DFT results

Compound	Symmetry	System	Theory	Remark	Result	expt.
TiFe₂Si	Fm-3m	-	HSE06 hybrid DFT	-	calculated energy gap 1.93 eV	TiFe2Si (full Heusler L2_1, Fm-3m): band gap 0.4 eV (film, 300 K, optical absorption)
PbS	P6₃/mmc	-	r²SCAN shifted to the HSE06 gap + spin-orbit coupling	-	ordinary index no at 589 nm (E ⊥ c) 3.39; index of refraction along c at a wavelength of 589 nm 5.10	PbS (Fm-3m): refractive index 3.91; PbS (galena, Fm-3m): refractive index 4.3 (single crystal, absorbing crystal)
GaPt₂Mg	P4/mmm	-	r2SCAN meta-GGA	-	atomic volume 14.9 A^3/atom	-
AlCo₅Zr₂B₂	P4/mbm	-	r2SCAN meta-GGA	-	largest local moment 0.63 μ_B; net magnetization 0.16 T; absolute DOS spin polarization at EF 65 %; energy of the lowest non-ferromagnetic order relative to the ferromagnetic state 5 meV per magnetic atom	-
GaPtLa	Pnma	-	r2SCAN meta-GGA	-	DOS(EF) 0.50 per eV per atom	-
Rb₂VO₈P₂	Pnma	-	r²SCAN+U	-	energy above the hull (EAH) 7 meV/atom; mass density 3.19 g/cc	-
amorphous Si35Zr15Te50 oxide	-	-	r²SCAN+rVV10	a learned potential made the glass	average Born dynamical charge of oxygen -2.03 e; average Born dynamical charge of silicon 3.64 e; average Born dynamical charge of tellurium 4.04 e; average Born dynamical charge of zirconium 5.16 e	-
Al₀.₈₇₅Ga₀.₁₂₅Sb–InAs heterointerface grown on InAs(001)	-	-	HSE06 + spin-orbit coupling	-	conduction band offset Ec(second layer) − Ec(first layer) -1.337 eV; valence band offset Ev(first layer) − Ev(second layer) 0.279 eV; calculated band gap Eg of the first layer 1.358 eV; calculated band gap Eg of the second layer 0.300 eV	-
Ga₂Cu₂La	I4/mmm	-	r2SCAN meta-GGA	-	Drude plasma frequency 5.39 eV; rms electron group velocity at EF 6.03 ×10⁵ m/s; ρλ 10.9 ×10⁻¹⁶ Ω m²; minimum plasma energy ħω_p 4.01 eV; maximum plasma frequency 5.96 eV; resistivity–mean free path product along the best axis 9.09 ×10⁻¹⁶ Ω m²	-
a-(Ga₀.₇₄Al₀.₂₆)₂O₃	-	-	r²SCAN+rVV10	a learned potential made the glass	ρ 4.82 g/cc	-
OsNiAcO₆	P312	-	r²SCAN+U	-	energy above the hull (EAH) 24 meV/atom; mass density 7.67 g/cc; E_form (SOC) -1.950 eV per atom	-
MnMgBaS₃	Cmcm	-	r2SCAN meta-GGA	-	modulus of elasticity in shear 27.0 GPa; Young modulus 68.6 GPa; negative ratio of transverse to axial strain 0.27; mass density 3.82 g/cc; incompressibility K 50.1 GPa; universal anisotropy index A^U 0.59	-
Zr₄Te₃Se	I4mm	-	GGA-PBEsol	-	atomic volume 22.9 A^3/atom	-
Ba₅P₄	Cmce	neutral phosphorus vacancy, 8f site at (0, 0.1, 0.6), P-rich conditions	r²SCAN+rVV10	-	defect formation energy 2.36 eV	-
C₄N₂S₂BrCl	Pnma	-	r²SCAN+rVV10	-	Cl quadrupolar coupling magnitude 72.7 MHz; highest-frequency Cl NQR line 36.5 MHz	-
In₂RhLa₈	C2/m	-	r2SCAN meta-GGA	-	interband imaginary permittivity ε″ at 0.5 eV 70; interband imaginary permittivity ε″ at 0.75 eV 53; interband imaginary permittivity ε″ at 1 eV 42; interband imaginary permittivity ε″ at 1.25 eV 36; interband imaginary permittivity ε″ at 1.5 eV 33; interband imaginary permittivity ε″ at 2 eV 24	-
Sc4Pt3Au	R-3m	-	r2SCAN meta-GGA	-	bulk elastic modulus 141 GPa	-
Sn₂GaInSr₃	Imm2	-	r2SCAN meta-GGA	-	n(Ga 4p) per atom summed over filled states 2.6; EF-referenced center of mass of the occupied Ga 4p partial DOS -2.55 eV; n(Sn 5s) per atom summed over filled states 1.5; EF-referenced center of mass of the occupied Sn 5s partial DOS -7.31 eV; n(Sn 5p) per atom summed over filled states 3.6; EF-referenced center of mass of the occupied Sn 5p partial DOS -1.91 eV	-
MnAlO₅P	P2₁/c	temp. 600 K	r²SCAN+U	-	phonon frequency below which 50% of the heat is carried for a grain size of 100 nm 67 cm⁻¹; phonon frequency below which 90% of the heat is carried for a grain size of 100 nm 276 cm⁻¹	-
VWRhPt	Pmmm	-	r2SCAN meta-GGA	-	interband imaginary permittivity ε″ at 0.5 eV 28; interband imaginary permittivity ε″ at 0.75 eV 22; interband imaginary permittivity ε″ at 1 eV 29; interband imaginary permittivity ε″ at 1.25 eV 39; interband imaginary permittivity ε″ at 1.5 eV 42; interband imaginary permittivity ε″ at 2 eV 41	-
WCoRh2	Amm2	-	r2SCAN meta-GGA	-	closest Co–Rh contact distance 2.60 Å; closest W–Rh contact distance 2.61 Å; shortest Rh–Rh bond length 2.64 Å	-
Cr5Pt3	Cmmm	-	r²SCAN + spin-orbit coupling	-	spin magnetization 0.34 T	-
Fe₂FrF₆	I4₁/amd	-	r²SCAN+U	-	closest Fe–F contact distance 1.99 Å; closest Fr–F contact distance 3.25 Å	-
wurtzite AlN	P6₃mc	silicon on the nitrogen site	r²SCAN with HSE06 band edges	further charges may be stable	ZPL (h⁺ capture at q = -1) 3.07 eV; relaxation energy for hole capture in charge state -1 0.67 eV; mean phonon energy ħω for hole capture at q = -1 78 meV; lower limit of the Huang-Rhys parameter for hole capture at q = -1 8.6; classical hole capture barrier (q = -1) 2.15 eV; PL band maximum ħω_max for radiative capture of a VBM hole in charge state -1 2.40 eV	-